Calculated properties

## vanadium indium carbide (V5InC2) in #71, cell parameters taken from V5AlC2
HSE06 hybrid DFT results
calculated band gap: 0.00 eV

## nickel gold telluride (Ni2AuTe3) in #164
HSE06 hybrid DFT results
calculated band gap: 0.00 eV

## potassium gallium hydride (KGaH) in #12
HSE12 results
calculated band gap: 0.00 eV

## indium gallium nitride (InGa3N4) in #8
r2SCANh results
calculated band gap: 2.11 eV
measured: In0.25Ga0.75N (alloy, wurtzite, P63mc): band gap = 2.71 eV (film, spectroscopic ellipsometry)

## C12H24MnN10O8 in P-1
r2SCAN+rVV10 results
calculated band gap: 1.79 eV

## KCdWTe2Cl3 in P3
r2SCAN+rVV10 results
calculated band gap: 1.21 eV

## C18H12O14Yb2 in #2
HSE06 hybrid DFT results
calculated band gap: 4.12 eV

## CsK2ScP2O8 in #164
DFT-LDA results
calculated band gap: 4.17 eV